{"compound": "cubic Mg1 Ru2", "space_group": "Fd-3m", "method": "MACE-MPA-0 (machine-learned potential)", "shear modulus (Hill average) [GPa]": 45.86, "Young's modulus (Hill average) [GPa]": 126.0, "elastic constant C11 [GPa]": 209.3, "elastic constant C12 [GPa]": 144.8, "elastic constant C44 [GPa]": 58.08, "Poisson's ratio (Hill average)": 0.374}
{"compound": "tetragonal Al2 Cu1 Rh1", "space_group": "P4/mmm", "method": "PET-OMat-S (machine-learned potential)", "shear modulus (Hill average) [GPa]": 54.13, "Young's modulus (Hill average) [GPa]": 144.6, "elastic constant C11 [GPa]": 177.8, "elastic constant C12 [GPa]": 128.0, "elastic constant C13 [GPa]": 133.2, "elastic constant C33 [GPa]": 176.4}
{"compound": "cubic ordered HgTe₀.₂₅Se₀.₇₅", "space_group": "P-43m", "method": "PBE", "shear modulus (Hill average) [GPa]": 13.01, "Young's modulus (Hill average) [GPa]": 35.22, "highest zone-centre vibration of the computed cell [cm⁻¹]": 147.9, "energy of mixing from HgTe and HgSe in the F-43m structure [meV/atom]": 8.235, "Poisson's ratio (Hill average)": 0.354, "longitudinal speed of sound in a polycrystal [km/s]": 2.767}
{"compound": "trigonal Al1 N3 Sc1 Y1", "space_group": "P3m1", "method": "PBEsol", "shear modulus (Hill average) [GPa]": 122.8, "Young's modulus (Hill average) [GPa]": 306.7, "elastic constant C11 [GPa]": 371.9, "elastic constant C12 [GPa]": 131.2, "elastic constant C13 [GPa]": 97.96}
{"compound": "alpha-BeSO₄", "method": "PET-OMat-S (machine-learned potential)", "shear modulus (Hill average) [GPa]": 38.30, "Young's modulus (Hill average) [GPa]": 83.62, "elastic constant C11 [GPa]": 86.34, "elastic constant C12 [GPa]": -21.41, "elastic constant C13 [GPa]": 25.61, "elastic constant C33 [GPa]": 95.38}
{"compound": "orthorhombic Al1 B2 P3", "space_group": "Imm2", "method": "PBEsol", "shear modulus (Hill average) [GPa]": 93.15, "Young's modulus (Hill average) [GPa]": 225.9, "highest zone-centre vibration of the computed cell [cm⁻¹]": 734.2, "energy of mixing from BP and AlP in the F-43m structure [meV/atom]": 176.4, "Poisson's ratio (Hill average)": 0.213, "Vickers hardness (empirical estimate) [GPa]": 14.07}
{"compound": "strontiofluorite (SrF₂)", "method": "PET-OMAD-S (machine-learned potential)", "shear modulus (Hill average) [GPa]": 35.47, "Young's modulus (Hill average) [GPa]": 91.75, "elastic constant C11 [GPa]": 127.7, "elastic constant C12 [GPa]": 47.17, "elastic constant C44 [GPa]": 32.60, "Poisson's ratio (Hill average)": 0.293, "measured": "shear modulus = 35 GPa (298 K, ultrasonic pulse superposition), Young's modulus = 88 GPa (298 K), C11 = 124 GPa (single crystal), C12 = 45 GPa (cubic, single crystal, 298 K), C44 = 31.9 GPa (298 K, ultrasonic pulse superposition), Poisson's ratio = 0.29"}
{"compound": "Pt", "system": "pressure: 2.5 GPa", "method": "PET-OMAD-S (machine-learned potential)", "shear modulus (Hill average) [GPa]": 43.00, "Young's modulus (Hill average) [GPa]": 122.7, "elastic constant C11 [GPa]": 313.6, "elastic constant C12 [GPa]": 261.2, "elastic constant C44 [GPa]": 59.95, "Poisson's ratio (Hill average)": 0.427, "measured": "Pt (Fm-3m) at ambient pressure: shear modulus = 61 GPa (polycrystal, 291 K, pure, cast), Poisson's ratio = 0.39 (298 K, annealed); Pt (cubic, Fm-3m) at ambient pressure: C11 = 347 GPa (single crystal, 298 K), C12 = 251 GPa (single crystal, 298 K); Pt (fcc, Fm-3m) at ambient pressure: Young's modulus = 173 GPa, C44 = 76.5 GPa"}
{"compound": "MnFeCo3Ni3", "space_group": "P-4m2", "method": "SevenNet-0 (machine-learned potential)", "shear modulus (Hill average) [GPa]": 47.86, "Young's modulus (Hill average) [GPa]": 127.4, "elastic constant C11 [GPa]": 178.5, "elastic constant C12 [GPa]": 113.3, "elastic constant C13 [GPa]": 106.0, "elastic constant C33 [GPa]": 139.2}
{"compound": "B2 CsCl", "method": "PET-OMAD-S (machine-learned potential)", "shear modulus (Hill average) [GPa]": 10.53, "Young's modulus (Hill average) [GPa]": 26.43, "elastic constant C11 [GPa]": 36.80, "elastic constant C12 [GPa]": 8.64, "elastic constant C44 [GPa]": 8.65, "Poisson's ratio (Hill average)": 0.256, "measured": "shear modulus = 10.14 GPa (CsCl type, 286 K, Hill average from single-crystal constants, ultrasonic pulse), Young's modulus = 25 GPa (cubic, polycrystal, 293 K), C11 = 36.4 GPa (single crystal, 293 K, ultrasonic), C12 = 9 GPa (CsCl type, 298 K), C44 = 8.04 GPa (CsCl type, single crystal, 298 K, adiabatic), Poisson's ratio = 0.27 (cubic, 293 K, polycrystal average from single-crystal data)"}
{"compound": "rhombohedral Au1 Ga1 O2", "space_group": "R-3m", "method": "PET-OMat-S (machine-learned potential)", "shear modulus (Hill average) [GPa]": 55.11, "Young's modulus (Hill average) [GPa]": 147.4, "elastic constant C11 [GPa]": 222.8, "elastic constant C12 [GPa]": 91.39, "elastic constant C13 [GPa]": 92.24, "elastic constant C33 [GPa]": 402.9}
{"compound": "fcc Sr", "method": "PBEsol", "shear modulus (Hill average) [GPa]": 6.43, "Young's modulus (Hill average) [GPa]": 16.48, "elastic constant C11 [GPa]": 15.94, "elastic constant C12 [GPa]": 10.96, "elastic constant C44 [GPa]": 11.88, "Poisson's ratio (Hill average)": 0.282, "measured": "shear modulus = 6.08 GPa (fcc, 298 K, annealed), Young's modulus = 15.7 GPa (fcc, 300 K, annealed), C11 = 14.7 GPa (single crystal, 298 K), C12 = 12.04 GPa (from measured phonon spectra), C44 = 9.9 GPa (from measured phonon spectra), Poisson's ratio = 0.284"}
{"compound": "trigonal ordered Cd₀.₅Hg₀.₅S", "space_group": "P3m1", "method": "PBEsol", "shear modulus (Hill average) [GPa]": 16.40, "Young's modulus (Hill average) [GPa]": 45.14, "elastic constant C11 [GPa]": 84.59, "elastic constant C12 [GPa]": 53.18, "elastic constant C13 [GPa]": 44.82}
{"compound": "K2Pt", "space_group": "Fm-3m", "method": "PBEsol", "shear modulus (Hill average) [GPa]": 7.85, "Young's modulus (Hill average) [GPa]": 20.39, "elastic constant C11 [GPa]": 30.27, "elastic constant C12 [GPa]": 10.15, "elastic constant C44 [GPa]": 6.65}
{"compound": "cubic ordered GaSb₀.₂₅P₀.₇₅", "space_group": "P-43m", "method": "PBEsol", "shear modulus (Hill average) [GPa]": 45.20, "Young's modulus (Hill average) [GPa]": 112.5, "highest zone-centre vibration of the computed cell [cm⁻¹]": 335.4, "energy of mixing from GaSb and GaP in the F-43m structure [meV/atom]": 60.42, "Poisson's ratio (Hill average)": 0.245, "Vickers hardness (empirical estimate) [GPa]": 6.826}
{"compound": "InAl2P2As", "space_group": "P3m1", "method": "PET-MAD-S 1.6 (machine-learned potential)", "shear modulus (Hill average) [GPa]": 36.79, "Young's modulus (Hill average) [GPa]": 93.92, "elastic constant C11 [GPa]": 123.0, "elastic constant C12 [GPa]": 44.51, "elastic constant C13 [GPa]": 38.08, "elastic constant C33 [GPa]": 143.2}
{"compound": "SnGeSeTe", "space_group": "R3m", "method": "PBE", "shear modulus (Hill average) [GPa]": 21.64, "Young's modulus (Hill average) [GPa]": 53.23, "elastic constant C11 [GPa]": 79.84, "elastic constant C12 [GPa]": 19.80, "elastic constant C13 [GPa]": 20.24}
{"compound": "ZnO", "space_group": "F-43m", "method": "PET-OMAD-S (machine-learned potential)", "shear modulus (Hill average) [GPa]": 38.65, "Young's modulus (Hill average) [GPa]": 106.4, "elastic constant C11 [GPa]": 169.5, "elastic constant C12 [GPa]": 129.8, "elastic constant C44 [GPa]": 60.18, "highest zone-centre vibration of the computed cell [cm⁻¹]": 525.5, "measured": "ZnO (P63mc): shear modulus = 44.2 GPa, Young's modulus = 123.5 GPa (ceramic, pore-free)"}
{"compound": "monoclinic Cd3 Se2 Sn1 Te2", "space_group": "C2/m", "method": "PET-OMAD-S (machine-learned potential)", "shear modulus (Hill average) [GPa]": 23.86, "Young's modulus (Hill average) [GPa]": 62.28, "Poisson's ratio (Hill average)": 0.305, "longitudinal speed of sound in a polycrystal [km/s]": 3.472, "transverse speed of sound in a polycrystal [km/s]": 1.839, "elastic Debye temperature [K]": 207.7}
{"compound": "tetragonal Co1 Cu1 Ti2", "space_group": "P4/mmm", "method": "PET-OMat-S (machine-learned potential)", "shear modulus (Hill average) [GPa]": 27.36, "Young's modulus (Hill average) [GPa]": 77.11, "elastic constant C11 [GPa]": 159.5, "elastic constant C12 [GPa]": 133.6, "elastic constant C13 [GPa]": 130.4, "elastic constant C33 [GPa]": 165.5}
{"compound": "tetragonal Cd2 Se3 Zn1", "space_group": "I-4m2", "method": "PBEsol", "shear modulus (Hill average) [GPa]": 18.49, "Young's modulus (Hill average) [GPa]": 49.97, "elastic constant C11 [GPa]": 85.60, "elastic constant C12 [GPa]": 32.45, "elastic constant C13 [GPa]": 48.92}
{"compound": "rock-salt SrO", "space_group": "Fm-3m", "method": "PBE", "shear modulus (Hill average) [GPa]": 55.38, "Young's modulus (Hill average) [GPa]": 136.5, "elastic constant C11 [GPa]": 160.7, "elastic constant C12 [GPa]": 46.99, "elastic constant C44 [GPa]": 54.40, "measured": "shear modulus = 58.7 GPa (300 K, Hill average of single-crystal elastic constants), Young's modulus = 143 GPa (cubic, polycrystal, 293 K), C11 = 170 GPa (rocksalt), C12 = 47 GPa, C44 = 56 GPa (single crystal, single-crystal ultrasonics)"}
{"compound": "tetragonal Hf1 N3 Nb1 Ti1", "space_group": "I4mm", "method": "MACE-MPA-0 (machine-learned potential)", "shear modulus (Hill average) [GPa]": 109.7, "Young's modulus (Hill average) [GPa]": 289.8, "elastic constant C11 [GPa]": 461.0, "elastic constant C12 [GPa]": 255.0, "elastic constant C13 [GPa]": 162.1, "elastic constant C33 [GPa]": 379.3}
{"compound": "hexagonal Mo2 N3 W1", "space_group": "P6₃/mmc", "method": "PET-MAD-S 1.6 (machine-learned potential)", "shear modulus (Hill average) [GPa]": 176.3, "Young's modulus (Hill average) [GPa]": 444.0, "energy relative to the P-6m2 order [meV/atom]": -3.740, "Poisson's ratio (Hill average)": 0.260, "longitudinal speed of sound in a polycrystal [km/s]": 6.847, "transverse speed of sound in a polycrystal [km/s]": 3.902}
{"compound": "Sc3TiN4", "space_group": "Pm-3m", "method": "PET-OMAD-S (machine-learned potential)", "shear modulus (Hill average) [GPa]": 185.7, "Young's modulus (Hill average) [GPa]": 440.7, "highest zone-centre vibration of the computed cell [cm⁻¹]": 585.9, "energy of mixing from TiN and ScN in the Fm-3m structure [meV/atom]": 17.50, "Poisson's ratio (Hill average)": 0.186, "longitudinal speed of sound in a polycrystal [km/s]": 10.14}
{"compound": "rock-salt LiBr", "space_group": "Fm-3m", "method": "PBE", "shear modulus (Hill average) [GPa]": 16.16, "Young's modulus (Hill average) [GPa]": 40.10, "elastic constant C11 [GPa]": 42.38, "elastic constant C12 [GPa]": 17.52, "elastic constant C44 [GPa]": 19.26, "measured": "shear modulus = 15.06 GPa (rock salt, 295 K, Hill average of single-crystal elastic constants, ultrasonic pulse), Young's modulus = 37.67 GPa (NaCl structure, polycrystal, 298 K, Voigt-Reuss-Hill average of single-crystal constants, from single-crystal elastic constants), C11 = 39.4 GPa (single crystal, 298 K), C12 = 18.8 GPa (rock salt, single crystal), C44 = 19.1 GPa (rock salt, single crystal)"}
{"compound": "cubic Cu3 Li1", "space_group": "Pm-3m", "method": "PET-OMAD-S (machine-learned potential)", "shear modulus (Hill average) [GPa]": 41.52, "Young's modulus (Hill average) [GPa]": 110.1, "highest zone-centre vibration of the computed cell [cm⁻¹]": 427.9, "energy of mixing from Li and Cu in the Fm-3m structure [meV/atom]": -3.289, "Poisson's ratio (Hill average)": 0.326, "longitudinal speed of sound in a polycrystal [km/s]": 4.730}
{"compound": "CdIrSi3", "space_group": "I4mm", "method": "PET-MAD-S 1.6 (machine-learned potential)", "shear modulus (Hill average) [GPa]": 36.46, "Young's modulus (Hill average) [GPa]": 99.59, "elastic constant C11 [GPa]": 150.0, "elastic constant C12 [GPa]": 119.9, "elastic constant C13 [GPa]": 75.94, "elastic constant C33 [GPa]": 284.7}
{"compound": "orthorhombic Al2 Ti1", "space_group": "Cmcm", "method": "PET-OMAD-S (machine-learned potential)", "shear modulus (Hill average) [GPa]": 64.19, "Young's modulus (Hill average) [GPa]": 158.1, "Poisson's ratio (Hill average)": 0.232, "longitudinal speed of sound in a polycrystal [km/s]": 7.178, "transverse speed of sound in a polycrystal [km/s]": 4.243, "elastic Debye temperature [K]": 557.6}
{"compound": "LaSnPb2", "space_group": "P4/mmm", "method": "PBEsol", "shear modulus (Hill average) [GPa]": 26.78, "Young's modulus (Hill average) [GPa]": 69.54, "highest zone-centre vibration of the computed cell [cm⁻¹]": 128.8, "energy of mixing from LaPb3 and LaSn3 in the Pm-3m structure [meV/atom]": 6.397, "Poisson's ratio (Hill average)": 0.298, "longitudinal speed of sound in a polycrystal [km/s]": 3.072}
{"compound": "trigonal Al1 Ba1 Ge1 H1", "space_group": "P3m1", "method": "PBEsol", "shear modulus (Hill average) [GPa]": 39.95, "Young's modulus (Hill average) [GPa]": 95.04, "elastic constant C11 [GPa]": 129.5, "elastic constant C12 [GPa]": 30.01, "elastic constant C13 [GPa]": 26.04}
{"compound": "2H-CuYO₂", "method": "PET-OMAD-S (machine-learned potential)", "shear modulus (Hill average) [GPa]": 54.94, "Young's modulus (Hill average) [GPa]": 143.6, "elastic constant C11 [GPa]": 195.5, "elastic constant C12 [GPa]": 57.75, "elastic constant C13 [GPa]": 89.21, "elastic constant C33 [GPa]": 284.6}